First-principles data

Q: What does HSE06 give for a V_{In} (q = 0) center in InPtZr (F-43m) (24-atom cell)?
A: The DOS near E_F (about ±0.4 eV) is 1.000 states/eV per atom.

Task: estimate the r2SCAN result for SnThN (P4/nmm).
Answer: heat of formation -1.36 eV/atom

Task: estimate the r2SCANh result for BaSm2O4 (Pnma) (remark: 4f moments left out).
Answer: magnetic moment 0.00 Bohr magnetons per atom

Task: estimate the r2SCAN result for Pd₃ScBa₂As₄ (P-4m2).
Answer: color coordinate L* 65, a* (CIELAB colour) 0.00, b* coordinate in CIELAB colour space -4 and CIELAB chroma 4

Task: estimate the HSE06 result for a V_{Na} (q = 0) center in Sn₂Zn₂NaK₃ (Pm) (32-atom cell) (remark: doubtful: the moment doesn't fit the electron count, so bands are partly filled on this k-mesh).
Answer: calculated largest energy gap near the Fermi level 0.317 eV, calculated E_LUMO − E_HOMO 0.000 eV, total spin magnetic moment of the cell 0.750 μB and largest local magnetic moment (spin contribution) 0.127 μB

Task: estimate the r2SCAN+rVV10 with HSE06 band edges result for a V_{Se} center in Al₂Cu₂Te₃Se (C2).
Answer: 0–0 transition energy for hole capture starting from charge state -1 1.29 eV, lattice relaxation energy for hole capture by the -1 charge state 0.13 eV, average phonon energy for hole capture in charge state -1 21 meV, S (Huang–Rhys, lower bound) for h⁺ capture at q = -1 6.4, classical hole capture barrier (q = -1) 2.50 eV and photoluminescence peak energy for radiative recombination of a valence-band hole with the defect in charge state -1 1.16 eV

Task: estimate the r2SCAN + SOC result for Sr₂Sb₂O₂Se₃ (C2/m) (remark: The undoped crystal's own electrons and holes change the coefficient by 10 μV/K or more up to 10¹⁸ per cm³ at 900 K, and the second set's often at heavier doping and lower temperature too. Those values hang on the gap, and on giving electrons and holes the same relaxation time. r2SCAN usually makes a gap too narrow. HSE06 gives these bands a gap of 1.12 eV).
Answer: intrinsic carrier concentration at 600 K 8.5e+15 cm⁻³ and intrinsic carrier concentration at 900 K 3.3e+17 cm⁻³

Task: estimate the HISS result for chalcopyrite zinc tin antimonide (-2% uniaxial strain along [110]).
Answer: calculated lowest direct band-gap energy E_dir 0.817 eV
Experiment gives unstrained ZnSnSb2 (chalcopyrite, I-42d) a band gap of 0.4 eV.

Q: What does r2SCAN with HSE06 band edges give for a Hf_{Dy} center in cubic dysprosia (site 24d at 0.28 0 0.25, in the growth that favours it most)?
A: The formation energy for E_F in the middle of the band gap is -1.72 eV.

Q: What does r2SCAN + SOC give for C₁₄H₁₅NO (Pc)?
A: The VB spin splitting is 0.00 meV and the conduction-band spin splitting Δ_c is 0.00 meV.

Task: estimate the r2SCAN + SOC result for holes in zinc-blende InSb (F-43m) (remark: The undoped crystal's own electrons and holes change the coefficient by 10 μV/K or more up to 10¹⁹ per cm³ at 300 K, up to 10¹⁹ at 600 K and up to 10¹⁹ at 900 K, and the second set's often at heavier doping and lower temperature too. Those values, of which some even have their sign reversed, hang on the gap, and on giving electrons and holes the same relaxation time. r2SCAN can close a real gap. HSE06 gives these bands a gap of 0.12 eV).
Answer: peak thermoelectric power factor per relaxation time at 300 K for a thermopower magnitude of 100 μV/K or more 3.8 ×10¹⁰ W/(m K² s), peak thermoelectric power factor per relaxation time at 600 K for a thermopower magnitude of 100 μV/K or more 13 ×10¹⁰ W/(m K² s) and peak thermoelectric power factor per relaxation time at 900 K for a thermopower magnitude of 100 μV/K or more 30 ×10¹⁰ W/(m K² s)

Task: estimate the r2SCAN + SOC result for positive charge carriers (holes) in AlIn₃Sb₄ (P-43m) (remark: The undoped crystal's own electrons and holes change the coefficient by 10 μV/K or more up to 10¹⁸ per cm³ at 600 K and up to 10¹⁹ at 900 K, and the second set's often at heavier doping and lower temperature too. Those values, of which some even have their sign reversed, hang on the gap, and on giving electrons and holes the same relaxation time. r2SCAN usually makes a gap too narrow. HSE06 gives these bands a gap of 0.60 eV).
Answer: thermopower at 900 K for a doping level of 1e+18 cm⁻³ -46 μV/K, thermopower at 900 K for a doping level of 1e+19 cm⁻³ 347 μV/K, thermopower at 900 K for a doping level of 1e+20 cm⁻³ 202 μV/K and thermopower at 900 K for a doping level of 1e+21 cm⁻³ 85 μV/K

Q: What does r2SCAN+rVV10 give for C-H glass (50 at.% H, balance C, mass density 2.273 g cm⁻³) (remark: a learned potential made the glass; the glass is under strong stress)?
A: The phonon heat capacity C_v(500 K) in the harmonic approximation is 1.69 J/(g K) and the phonon heat capacity C_v(600 K) in the harmonic approximation is 2.00 J/(g K).

Task: estimate the r2SCAN+rVV10 result for Sn(SeO₄)₂ (tin(IV) selenate) (P-3) (remark: no self-trapped carrier was found).
Answer: E_ST (electron) 0.00 eV

Q: What does r2SCAN+U+rVV10 give for RbAgMoCl6 (P312)?
A: The Rb 4p orbital occupancy per atom is 6.0, the band center ε_4p − E_VBM of occupied Rb states is -9.62 eV, the Ag 4d orbital occupancy per atom is 9.9, the band center ε_4d − E_VBM of occupied Ag states is -1.69 eV, the Mo 4d orbital occupancy per atom is 4.4 and the Cl 3p orbital occupancy per atom is 5.5.

Q: What does r2SCAN+rVV10 and r2SCAN give for ZnGaAlTe4 (I-4)?
A: The Froehlich coupling parameter of the electron polaron is 0.360, the E_b (electron polaron) is 9.8 meV, the m*_pol (electron) is 0.34 m₀, the α_h is 0.438, the binding energy of the hole polaron is 12 meV and the hole-polaron mass m_pol is 0.47 m₀.

Task: estimate the TM result for a neutral Au vacancy in MgYAu2 (P4/mmm) (32-atom cell, from the pure elements).
Answer: energy of formation 1.64 eV

Task: estimate the r2SCAN with HSE06 band edges result for interstitial F in Sr2TeF2 (I4/mmm) (in the growth that favours it most).
Answer: formation energy for E_F in the middle of the band gap 0.68 eV

Task: estimate the r2SCAN result for IrTiBaO₆ (P312) (at 300 K).
Answer: cutoff frequency for 50% of the phonon heat transport in 100 nm grains 55 cm⁻¹ and cutoff frequency for 90% of the phonon heat transport in 100 nm grains 149 cm⁻¹

Task: estimate the PBEsol + SOC result for AgPt₅P (P4/mmm).
Answer: electron-phonon coupling parameter λ_ep 0.48, percentage of the electron-phonon coupling constant λ from the three lowest branches 29 %, SC transition temperature (Tc) 0.68 K, anisotropic T_c 0.77 K, superconducting transition temperature from the McMillan formula 0.78 K and Tc (Allen-Dynes) 0.79 K

Task: estimate the HSE06 result for Ta₂CrO₅N (P2₁).
Answer: calculated smallest valence-to-conduction band separation at the same k-point 2.96 eV and calculated band gap including spin-orbit coupling 2.87 eV

Task: estimate the r2SCAN result for B20 cobalt monosilicide.
Answer: orientation-averaged linear expansion coefficient α(300 K) 8.7 ppm/°C, average linear thermal expansion coefficient between 300 and 1000 K 9.8 ppm/°C, full-QHA average linear expansion coefficient α at 300 K 9.0 ppm/°C, electronic part of the thermal expansion 0.1 ppm/°C, average Gruneisen parameter at 300 K 1.86 and (∂P/∂T)_V at 300 K 6.2 MPa/K
Measurements on CoSi (P213) find a linear thermal expansion coefficient of 9.8 10⁻⁶/K (300 K, dilatometry).

Q: What does HSE06 give for ZrRb₂Cl₈ (C2/m)?
A: The calculated smallest valence-to-conduction band separation at the same k-point is 4.19 eV and the calculated band gap including spin-orbit coupling is 4.17 eV.

Q: What does r2SCAN give for VSc₃O₇ (C222₁)?
A: The effective electron mass in the c direction is 1.1 m₀, the electron effective mass along b is 3.8 m₀ and the m_e*[100] is 4.8 m₀.